Task: estimate the HSE06 + SOC result for holes in SrB$_{2}$O$_{4}$ (P2$_{1}$/c) (remark: The holes are so heavy that they may hop rather than move in bands, which the calculation assumes).
Answer: thermoelectric power (TEP) at room temperature with doping of 1e+18 per cubic centimetre 779 μV K⁻¹, thermoelectric power (TEP) at room temperature with doping of 1e+19 per cubic centimetre 581 μV K⁻¹, thermoelectric power (TEP) at room temperature with doping of 1e+20 per cubic centimetre 383 μV K⁻¹ and thermoelectric power (TEP) at room temperature with doping of 1e+21 per cubic centimetre 190 μV K⁻¹

Q: What does DFT (r2SCAN) give for CuRhBa$_{3}$ (P2$_{1}$/m)?
A: The bare conduction-electron plasma energy E$_{p}$ is 1.73 eV, the lowest bare plasma energy over all polarisations is 1.36 eV, the energy of the lowest-lying plasmon is 7.33 eV, the α$_{s}$ (opaque sample) is 50 %, the T$_{lum}$ (film thickness 10 nm) is 31 % and the spectral width of the indefinite-permittivity range is 0.00 eV.

Task: estimate the r2SCAN+U+rVV10 shifted to the HSE06 gap result for Tl4VCl7 (C2/m).
Answer: theoretical absorption onset energy minus bandgap 0.23 eV, direct absorption onset at α = 10 μm⁻¹ 4.60 eV, α at 589 nm (direct transitions only) 0.40 per μm and η$_{max}$ of an ideal 0.5 μm thick solar cell (direct transitions only) 12.7 %

Q: What does r2SCAN and r2SCAN+rVV10 give for GeSbF5 (P1) (remark: signs depend on the cell's orientation)?
A: The linear electro-optic coefficient r$_{11}$ is 2.10 pm/V, the linear electro-optic coefficient r$_{61}$ is -1.82 pm/V, the linear electro-optic coefficient r$_{22}$ is -1.48 pm/V, the linear electro-optic coefficient r$_{32}$ is 1.43 pm/V, the linear electro-optic coefficient r$_{53}$ is -1.17 pm/V and the linear electro-optic coefficient r$_{21}$ is 1.11 pm/V.

Q: What does r2SCAN + SOC give for InScZnSe$_{3}$ (Cmcm)?
A: The SOC-corrected r2SCAN band gap is 1.33 eV.

Q: What does DFT (r2SCAN) give for Zn$_{4}$RuTi$_{5}$ (P4/mmm)?
A: The atomic volume is 15.1 Å^3/atom.

Q: What does r2SCAN+rVV10 give for AlTlBr$_{4}$ (P2/c)?
A: The slope of E$_{g}$ versus pressure is -103 meV/GPa, the theoretical slope of E$_{g}$ versus the natural logarithm of volume is 1.39 eV, the theoretical logarithmic volume derivative of the minimum direct bandgap is 1.16 eV and the bulk modulus is 13.5 GPa.

Task: estimate the HISS result for the (100) surface of Ti8Ir2Ga (C2/m) (11.3 Å film).
Answer: work function 3.79 eV

Task: estimate the r2SCAN+rVV10 result for tetragonal LaC2 (I4/mmm).
Answer: unit cell dimension a 3.935 angstrom and lattice parameter c 6.566 angstrom
Experiment gives it a = 3.934, c = 6.572 Å (diffraction).

Q: What does DFT (r2SCAN) give for ZrBeCd (Cmcm)?
A: The product of resistivity and electron mean free path along the least favourable axis is 65.2 ×10⁻¹⁶ Ω m².

Q: What does DFT (r2SCAN) give for Pt$_{4}$Rh$_{2}$Mo (C2/m)?
A: The elastic constant C$_{11}$ is 418 GPa, the elastic constant C$_{12}$ is 227 GPa, the elastic constant C$_{13}$ is 187 GPa, the elastic constant C$_{22}$ is 407 GPa, the elastic constant C$_{23}$ is 219 GPa and the elastic constant C$_{33}$ is 427 GPa.

Q: What does PBEsol+DMFT give for CoGaAl2 (Cmcm)?
A: The largest long-lived d-shell local moment in the paramagnetic state is 0.164 μB, the max. d-shell μ$_{inst}$ is 1.326 μB and the quasiparticle mass renormalisation is 1.269.

Task: estimate the DFT (r2SCAN) result for La2YPd2AgIn3 (Amm2).
Answer: spectral position of the reflectivity minimum 400 nm and dip reflectivity R$_{dip}$ 47 %

Q: What does DFT (r2SCAN) give for a-Al$_{0.5}$Zr$_{0.5}$O$_{1.27}$N$_{0.32}$ in contact with monolayer MoSe$_{2}$ (remark: a learned potential made the glass; this method failed its lab check)?
A: The density of the dielectric is 4.238 g/cm^3 and the electronic contribution to the insulator's dielectric constant is 4.093.

Q: What does DFT (r2SCAN) give for WFr$_{3}$H$_{7}$ (Fmm2)?
A: The energy separation to the next valence band of the same spin is 0.00 eV.

Task: estimate the DFT (r2SCAN) result for ZnPt$_{5}$Pd$_{2}$ (I4/mmm).
Answer: ΔE$_{f}$ -0.22 eV atom⁻¹